First-principles data

According to DFT (LDA), Hf₃ZrN₄ in Pm-3m has a theoretical band gap of 0.00 eV.

At the GW (G0W0@r2SCAN) level, Ag₂HgGeTe₂S₂ in C2 shows a theoretical band gap of 0.84 eV.

At the hybrid DFT (HSE06) level, CaMg₂CdO₄ in Cmmm shows a theoretical band gap of 3.80 eV.

According to hybrid DFT (HSE06), PS2 in P21 has a theoretical band gap of 2.37 eV.

According to hybrid DFT (HSE06), Cs2H2Te in C2/c has a theoretical band gap of 3.53 eV.

At the hybrid DFT (HSE06) level, Li₇I₆Br in R3 shows a theoretical band gap of 5.39 eV.

At the DFT (r2SCAN) level, RbKBrI in P4/mmm (-0.8% biaxial strain in the (110) plane) shows a theoretical band gap of 4.71 eV.

At the r2SCAN+D3(BJ) level, HfRh₂Cu in Fm-3m shows a theoretical band gap of 0.00 eV.

According to r2SCAN+rVV10, C₁₀H₂N₄O₈Pb₃ in C2/c has a theoretical band gap of 3.39 eV.

According to SCAN0, cubic antiperovskite Ca₃GeO has a theoretical band gap of 1.20 eV. In experiments on Ca3GeO (Imma), the band gap is 0.8 eV (powder, diffuse reflectance).

At the DFT-PBEsol level, Ba₂NH in P-3m1 shows a theoretical band gap of 1.41 eV.

According to GW (G0W0@HSE06), SiSb4S7 in P-3m1 has a theoretical band gap of 0.63 eV.

According to M08-SO, Rb₂PdBrCl₂I in Amm2 has a theoretical band gap of 4.79 eV.

At the HISS level, a (010)-oriented surface of CaAu₂Zn₅ in Immm (11.1-Å-thick slab) shows a theoretical band gap of 0.00 eV.

According to optB86b-vdW, HgMg₄S₂Te₃ in R3m has a theoretical band gap of 0.42 eV.

At the DFT (r2SCAN) level, Zr₃Cu₃O in Fd-3m shows a theoretical band gap of 0.00 eV.